compound & space group & theory & remark & elastic constant C$_{11}$ [GPa] & elastic constant C$_{12}$ [GPa] & elastic constant C$_{13}$ [GPa] & elastic constant C$_{33}$ [GPa] & elastic constant C$_{44}$ [GPa] & elastic constant C$_{66}$ [GPa] & experiment \\
\hline
Cr3Si & Pm-3n & B3LYP & in the listed cell's axes, as a mean over any domains of the calculated R-3c structure & 147 & 55.7 & 55.7 & 147 & 73.8 & 73.8 & C11 = 416 GPa, C12 = 98.7 GPa, C44 = 129 GPa \\